First-principles data

| crystal | space group | system | method | cell volume per atom [Å3/atom] | observed |
|---|---|---|---|---|---|
| orthorhombic Cs$_{2}$TlPO$_{4}$ | #44 | - | r2SCAN | 21 | - |
| K2HgSnSe4 | I-42m | +1.5% biaxial strain in the (001) plane | HSE06 | 30 | unstrained K2HgSnSe4 (I-42m): volume = 28.27 Å³/atom (diffraction) |
| monoclinic TiWNiAl$_{5}$ | #3 | - | PBEsol | 14 | - |
| trigonal BaMnWO$_{6}$ | #149 | - | r²SCAN+U | 14 | - |
| cubic K$_{2}$NaIrF$_{6}$ | #225 | - | HSE06 | 15 | - |
| orthorhombic V$_{5}$Si | #65 | - | r2SCAN | 13 | - |
| tetragonal Ba$_{2}$PrPt | #129 | - | r²SCAN+rVV10 | 44 | - |
| GdBiCuO4 | I4mm | - | r²SCAN+rVV10 | 13 | - |
| tetragonal lanthanum oxytelluride | #139 | - | r2SCAN | 22 | volume = 22.13 Å³/atom (diffraction) |
| orthorhombic MnNiAu | #44 | - | r2SCAN | 14 | - |
| tetragonal YNi$_{6}$Si$_{6}$ | #117 | - | r2SCAN | 13 | - |
| La2Ru3Si5 | Ibam | - | r2SCAN | 17 | - |
| ScHf2Cu4Si4 | Immm | - | r2SCAN | 15 | - |
| Zn2HgTe3 | P1 | - | Stillinger-Weber (force field) | 28 | - |
| orthorhombic V$_{2}$Al | #63 | - | PET-OMat-S (machine-learned potential) | 14 | - |
| orthorhombic Pb$_{2}$ScHf$_{3}$N$_{3}$ | #25 | - | r2SCAN | 17 | - |
| B2 VMn | - | - | r2SCAN | 13 | volume = 12.19 Å³/atom (diffraction) |
| Ho4BS3 | R-3m | - | r2SCAN | 20 | - |
| KH | Fm-3m | - | r2SCAN | 23 | volume = 23.15 Å³/atom (diffraction) |
| monoclinic Mn$_{2}$Co$_{8}$AlIn$_{5}$ | #10 | - | r2SCAN | 14 | - |
| InGa2Al3Sb6 | P3m1 | at 4 GPa | HSEsol | 28 | - |
| Al5As2P3 | R3m | - | r2SCAN | 21 | - |
| monoclinic aluminium phosphate | #4 | - | HSE06 | 16 | AlPO4 (P3121): volume = 12.86 Å³/atom (diffraction) |
| orthorhombic KNb$_{5}$O$_{13}$ | #57 | - | r2SCAN | 14 | volume = 13.42 Å³/atom (150 K, diffraction) |